DFT results

crystal; symmetry; system; method; remark; result; expt.
LaZn2AlGe; P4/nmm; (001) surface, ending in half a plane of Zn over Ge; r2SCAN; -; surface energy σ 1.24 J m⁻²; -
C14H8N2O4; Pc; -; r²SCAN+rVV10; -; "C11 20.7 GPa; C12 6.4 GPa; C13 15.8 GPa; C22 18.7 GPa; C23 6.5 GPa; C33 28.5 GPa"; -
wolframite-type MgWO4; P2/c; -; DD-r²SCANH with spin-orbit coupling; -; calculated Eg 5.96 eV; band gap = 4.06 eV (wolframite, monoclinic)
Rh3B2; Fdd2; -; r2SCAN; -; mean atomic volume 11.6 Å^3/atom; -
CdMoN2; P63mc; -1% [0001] uniaxial strain; PET-MAD-S 1.6 (machine-learned potential); -; mean atomic volume 11.9 Å^3/atom; -
PdSe8Cl2; Pbca; -; r2SCAN; -; bandgap (r2SCAN, SOC not included) 1.50 eV; -
CrSbSe3; Pnma; -; r²SCAN+rVV10; -; total magnetic moment per atom 0.60 μB per atom; net moment = 0.6 μB/atom (at 1.8 K, by magnetometry, on a polycrystal)
V6AlSn; Pm-3; -; time-dependent LDA; -; energy of the dominant peak in the electron energy-loss spectrum from time-dependent DFT 18.7 eV; -
UCuGa; P63/mmc; -; PBEsol; -; mean atomic volume 16.7 Å^3/atom; -
amorphous B53Si41P6 oxide; -; -; r²SCAN+rVV10; "a learned potential made the glass; the cells have voids"; "compressional wave velocity 4.59 km s⁻¹; shear-wave velocity VS 2.76 km s⁻¹"; -
BaNi3Cu2; P6/mmm; -; r2SCAN; -; "μ0M 0.081 T; spin polarization P at the Fermi energy -69 %"; -
CsIrWO6; Imma; -; r2SCAN; -; ρλ product along the least favorable axis 172 ×10⁻¹⁶ Ω m²; -
BaSbTe2F; P21/c; -; r²SCAN+D3(BJ); -; mean atomic volume 31.9 Å^3/atom; -
LiSrAlSb2(01-11); P3m1; -; r2SCAN; may be polar; surface energy σ 0.42 J m⁻²; -
Sc3Si5(010); Fdd2; a half-occupied layer of ScSi termination above Si; r2SCAN; -; WF 4.04 eV; -
SnWO4; P21/c; hole carriers; r²SCAN + SOC; -; "S (900 K, doping 1e+18 cm⁻³) 752 μV K⁻¹; S (900 K, doping 1e+19 cm⁻³) 554 μV K⁻¹; S (900 K, doping 1e+20 cm⁻³) 355 μV K⁻¹; S (900 K, doping 1e+21 cm⁻³) 158 μV K⁻¹"; -
cubic RbMnCl3; -; -; HSE06; -; "calculated maximum gap around the Fermi energy 5.578 eV; calculated HOMO-LUMO gap 5.578 eV; largest local magnetic moment (spin contribution) 4.528 μB"; RbMnCl3 (phase not stated): ordered moment = 4.2 μB (for Mn, 4.2 K, from (102) magnetic line, neutron diffraction)
TlNbF8; Amm2; -; LDA; doubtful: it relaxed to a cell whose proportions differ from the given one's by over 8%; mean atomic volume 12.6 Å^3/atom; -
Pd4Au3Ga; I4/mmm; -; r2SCAN; -; "Ga 4p orbital occupancy per atom 2.0; DOS-weighted average of E − EF over occupied Ga 4p states -4.16 eV"; -
Sr4Sb6O19; I23; -; r2SCAN; -; "average on-site force constant of Sr 93 N/m; average on-site force constant of Sb 608 N/m; average on-site force constant of O 232 N/m"; -
CrRu3; P63/mmc; -; r2SCAN; -; "electric field gradient (EFG) Vzz at chromium nuclei -0.93 ×10²¹ V/m²; quadrupole asymmetry parameter for chromium 0.00; magnitude of CQ(Cr) 3.39 MHz; frequency of the uppermost Cr NQR line 1.69 MHz; electric field gradient (EFG) Vzz at ruthenium nuclei 0.41 ×10²¹ V/m²; quadrupole asymmetry parameter for ruthenium 0.49"; -
CdSnBi2; I-42d; -; r2SCAN; -; electronic density of states near the Fermi level (within about 0.4 eV) 0.135 states/eV per atom; -
EuAuP; P63/mmc; -; r2SCAN; -; "shear modulus 42.1 GPa; tensile modulus 107 GPa; Poisson ratio 0.27; density 9.54 g/cm3; inverse volume compressibility 73.9 GPa; universal anisotropy index A^U 0.27"; -
BAs; -; Be_i migration, zinc-blende, doubly positive; r2SCAN; this method missed its lab check; three-dimensional diffusion barrier 1.22 eV; -
RhZn3; I4/mmm; -; r2SCAN; -; "shear modulus 48.8 GPa; tensile modulus 132 GPa; Poisson ratio 0.35; density 9.22 g/cm3; inverse volume compressibility 150 GPa; universal anisotropy index A^U 3.6"; -
AlB2N3; I-4m2; (001) plane strained biaxially by +0.5%; PBEsol; -; "lowest optical phonon frequency at Γ (imaginary shown as negative) 331.5 1/cm; Tr(κL)/3 at 300 K 180.2 W/(m K); κL perpendicular to c at 300 K 208.0 W/(m K); κl,avg (300 K, no isotope scattering) 192.7 W/(m K)"; -
In2PbSn2; Cmcm; -; r2SCAN; -; "density 7.90 g/cm3; cohesive energy per atom 2.75 eV per atom; total DOS at the Fermi energy 0.47 per eV per atom"; -
AgGaCr4Se8; F-43m; -; r2SCAN; -; "centroid of the phonon DOS 173 1/cm; Debye temperature from the first moment of the phonon density of states 332 K; largest frequency gap in the phonon band structure 16 1/cm; ZPVE 32.2 meV/atom; gravimetric heat capacity at constant volume (298 K) 0.321 kJ/(kg K)"; -
CoPt4Ni3Si4; Pm; +3% biaxial strain in the (001) plane; PBEsol; -; mean atomic volume 12.9 Å^3/atom; -
Rb6AlSb3; P21/m; -; r²SCAN+rVV10; -; Sb 5p-band center vs. VBM (occupied states) -1.08 eV; -
Ni2PdGe4; R-3m; -; r2SCAN; -; "nickel 3d density of states at the Fermi energy per eV per nickel atom 0.29; palladium 4d density of states at the Fermi energy per eV per palladium atom 0.20; germanium 4s density of states at the Fermi energy per eV per germanium atom 0.047; germanium 4p density of states at the Fermi energy per eV per germanium atom 0.25"; -
K11Cd2Sb5; P-1; -; HSE06; -; "calculated min. direct gap 1.23 eV; calculated Eg^SOC 1.11 eV; calculated direct gap Eg,dir with spin-orbit coupling included 1.11 eV"; -